Simulation summary

When WMoN (I-4m2) is calculated with vdW-DF-cx, the density of states within about 0.2 eV of the Fermi level is 0.646 states/eV per atom.
We ran DFT-PBEsol on 1T-PdTe2 (external pressure of 3 GPa) and found that its volume is 23.0 Å³/atom. When PdTe2 (P-3m1) at ambient pressure is measured, the volume is 23.90 Å³/atom (113 K, diffraction).
We ran DD-r²SCANH with spin-orbit coupling on Li2SiTeO6 (Pnn2) and found that its theoretical band gap is 6.43 eV.
We ran hybrid DFT (HSE06) on KAuPb (P63/mmc) and found that its density is 7.75 g/cm³ and its energy above competing phases is 165 meV/atom.
We ran a learned potential, which relaxed it where DFT didn't on YZr2N3 (P63/mmc) and found that its volume, as a learned potential alone relaxes it is 12.74 Å³ per atom, its formation energy, as a learned potential alone relaxes it is -1.801 eV per atom and its energy above rivals, as a learned potential alone relaxes it is 130 meV per atom.
We ran DFT-PBE on a (11-20)-oriented surface of ordered Mg0.5Zn0.5O (R3m) (8.2 Å thick film) and found that its surface electron affinity is 3.64 eV.
When SnSe:Ag ([Ag] = 10^16 cm⁻³, growth temperature 320 °C, anion share 1) is calculated with r²SCAN, the log10 of the holes per cm³ is 19.44, the log10 of the solubility per cm³ is 19.13 and the supersaturation is -0.379 eV.
We ran r²SCAN+U on BaCoF4 (I41/a) (remark: the magnetic order is undecided) and found that its largest atomic moment is 2.56 μB, its magnetisation is 0.00 T and its lead of parallel spins over the best other order is -0.5 meV per magnetic atom. Experiment gives BaCoF4 (Cmc21) an ordered moment of 3.4 μB (for Co, 4.7 K).
We ran DFT (r2SCAN) on Na3Cu7S7 (R3m) and found that its energy of formation is -0.58 eV/atom.
We ran DFT-PBE on MgS2O7 (C2) and found that its volume is 12.6 Å³/atom.
We ran PET-OMAD-S (machine-learned potential) on zinc-blende CdTe (F-43m) and found that its volume is 34.3 Å³/atom. Measurements on it find a volume of 34.01 Å³/atom (diffraction).
When cristobalite-type BPO4 (I-4) (+3% biaxial strain in the (100) plane, other dimensions held) is calculated with GLLB-SC, the theoretical smallest direct gap is 11.36 eV.
We ran DFT (r2SCAN) on Fe3Co3Si2 (Pn-3m) and found that its density is 7.67 g/cm³, its energy above competing phases is -16 meV/atom, its cohesive energy is 5.07 eV/atom and its states at Fermi level is 0.18 per eV per atom.
When Tl2CuMnFeTe4 (P4222) is calculated with r²SCAN+rVV10, the net moment is 0.00 μB/atom.
We ran PET-OMAD-S (machine-learned potential) on K4I3Cl (Pm-3m) and found that its bulk modulus is 14 GPa.
When CoFeSe4 (P21/c) (double counting: fixed, kelvin: 600) is calculated with PBEsol+DMFT at 600 K with a fixed double counting, paramagnetic, the paramagnet's gap by DMFT is 0.0 eV, the mass enhancement by DMFT is 2.1, the electronic heat capacity coefficient γ by DMFT, per formula unit is 26.0 mJ/(mol K²), the paramagnet's largest lasting local moment along one axis by DMFT is 0.8 μB and the largest instantaneous local moment along one axis by DMFT is 1.60 μB.
We ran r²SCAN+rVV10 on alpha-ThSi2 (treated as non-magnetic) and found that its volume is 20.4 Å³/atom. When ThSi2 (I41/amd) is measured, the volume is 20.35 Å³/atom (diffraction).
We ran DFT (LDA) on W2Si3 (I4/mmm) and found that its volume is 13.5 Å³/atom.
When Pb(OH)2 (Fdd2) is calculated with DFT (r2SCAN), the net moment is 0.00 μB/atom.
When Li3BiH (Immm) is calculated with optB86b-vdW, the energy of formation is -0.40 eV/atom.
When Ni2AgGe (Fm-3m) is calculated with PET-OMat-S (machine-learned potential), the lowest optical phonon at the zone centre (negative if imaginary) is 143.7 cm⁻¹.
We ran DFT (r2SCAN) on NaGaH3 (C2/m) and found that its density is 2.38 g/cm³, its energy above competing phases is -2 meV/atom and its cohesive energy is 2.37 eV/atom.
We ran r²SCAN+rVV10 on TlF (Imm2) and found that its density is 9.06 g/cm³, its energy above competing phases is 25 meV/atom and its cohesive energy is 3.48 eV/atom. In experiments on TlF (Pbcm), the density is 8.23 g/cm³ (277 K) and the cohesive energy is 582 kJ/mol (heats of formation).
We ran DFT (r2SCAN) on RbLiS (P4/nmm) and found that its density is 2.92 g/cm³, its energy above competing phases is -29 meV/atom and its cohesive energy is 3.15 eV/atom.
When WC-type MoP is calculated with RPBE, the density of states within about 0.2 eV of the Fermi level is 0.385 states/eV per atom and the mean Fermi velocity is 6.239 10⁵ m/s.
When a 2D form of Mg2SnBr6 (C2/m) (1 monolayer) is calculated with PBE+D3(BJ), the cleavage energy is 0.18 J/m2.
We ran DFT-PBEsol on SrGa7P (I4mm) and found that its density is 5.76 g/cm³ and its states at Fermi level is 0.37 per eV per atom.
We ran DFT (r2SCAN) on Re6BC2 (P63/mmc) and found that its energy of formation is -0.14 eV/atom.
We ran DFT (r2SCAN) on L12 LaSn3 and found that its resistivity at 300 K of a square wire 8 nm wide in r2SCAN is 39.3 μΩ cm.
We ran MACE-MPA-0 (machine-learned potential) on Ru3PtNi3Ge4 (P3m1) (biaxially strained by -2.25% in the (0001) plane) and found that its energy relative to the unstrained cell is 12.82 meV/atom and its mean in-plane stress, positive in tension is -6.237 GPa.
We ran DFT-PBEsol on layered LiRhO2 (R-3m) (uniaxial strain ∥ [11-20]: -0.8%) and found that its shear modulus (Hill average) is 51.13 GPa, its Young's modulus (Hill average) is 135.8 GPa, its energy relative to the unstrained cell is 0.353 meV/atom, its uniaxial stress, positive in tension is -1.403 GPa and its Poisson's ratio (Hill average) is 0.328.
We ran DFT-PBE on LaNi2B2C2 (I4/mmm) and found that its net moment is 0.00 μB/atom.